Computed values

According to DFT-PBEsol, kotulskite (PdTe) (P63/mmc) has a unit-cell edge length a of 4.158 Å, a c of 5.612 Å, a mass per unit volume of 9.248 g/cm^3, a mean NN distance of 2.781 Å, a min. Te–1NN distance of 2.781 Å and a distance from tellurium to the furthest atom in its first coordination sphere of 2.781 Å. In experiments on it, a = 4.152, c = 5.67 Å (NiAs type) and the density is 9.18 g/cm³ (kotulskite, nickeline type).

According to r²SCAN+D4, tetragonal WSCl4 (I4, #79) has a net magnetization of 0.00 μ_B/atom.

At the DFT-HSE06 level, CdGe2O5 (P-1) shows a net magnetization of 0.00 μ_B/atom.

At the DFT-PBEsol level, rock-salt BaO (Fm-3m) shows a Hill shear modulus of 37.63 GPa, a Young's modulus (Voigt–Reuss–Hill average) of 97.24 GPa, an elastic stiffness c11 of 136.0 GPa, an elastic stiffness c12 of 49.02 GPa and an elastic stiffness c44 of 34.16 GPa. In the lab, it shows a shear modulus of 36.7 GPa (rock salt, 280 K, adiabatic, Hill average of single-crystal constants, ultrasonic pulse), a C11 of 125.7 GPa (single crystal, 293 K, ultrasonic), a C12 of 48.1 GPa (single crystal, 293 K, ultrasonic) and a C44 of 33.7 GPa (experimental value quoted from Madelung's handbook).

According to DFT-HSE06, tetragonal TlRbI2 (P4/mmm, #123) has a theoretical minimum direct band gap of 3.04 eV.

According to r²SCAN+U, RbMnCl3 (P63/mmc) has a mass per unit volume of 3.01 g/cm^3 and a decomposition energy (negative if stable) of -2 meV/atom. In the lab, RbMnCl3 (hexagonal, hexagonal BaTiO3 type, P63/mmc) shows a density of 3.09 g/cm³ (pycnometry).

According to G0W0@r²SCAN, monoclinic Na2Si2O5 (Cc, #9) (gap: G0W0) has a theoretical lowest direct QP bandgap (G0W0, before subtracting the exciton binding energy) of 8.05 eV.

According to a hybrid's calculation of manganese's light (HSE06 ΔSCF on r²SCAN+U's structure, scaled to measurement), monoclinic CdSe2O5 (C2/c, #15) has a Mn²⁺ photoluminescence (PL) energy of 1.91 eV.

According to PBEsol+DMFT at 600 K with U = 7.3 eV and a fixed double counting, tetragonal Cu3Ni3Co8 (P4/mmm, #123) (u: 7.3, double counting: fixed, kelvin: 600) has a relative DMFT spectral weight of the magnetic ions at the poorer gap edge (taken as 0 for no gap or a gap set by a wide band) of 0.0 %.

At the DFT-PBEsol level, tetragonal InCuPt2 (P4/mmm, #123) (keeping the Pt2CuAl lattice) shows an average DOS within approximately ±0.2 eV of the Fermi level of 0.202 states/eV per atom and an avg. Fermi velocity vF of 7.588 10⁵ m/s.

At the rev-vdW-DF2 level, a two-dimensional crystal of orthorhombic SnSi2C3 (Imm2, #44) (1-layer) (remark: doubtful) shows a work function φ of 5.18 eV.

At the DFT-PBEsol level, palladinite (PdO) (under 5 GPa pressure) shows an elastic stiffness c44 of 23.95 GPa, a Hill-averaged Poisson ratio of 0.423, a longitudinal acoustic velocity (polycrystalline average) of 5.440 km/s, a speed of sound (shear waves, polycrystal) of 1.983 km/s and a θD from elastic constants of 293.2 K.

At the rSCAN level, Na3As-type Na3Sb shows a V/N of 29.4 Å³ per atom. In the lab, it shows a volume of 29.48 Å³/atom (diffraction).

At the DFT-r2SCAN level, GePH (P213) shows a V/N of 16.9 Å³ per atom.

At the r²SCAN+D4 level, orthorhombic LaTeBr (Pmmn, #59) shows an ε(0) of 12.1.

According to MS2, tetragonal Ru2NbTi (P4/mmm, #123) has a theoretical band gap of 0.00 eV.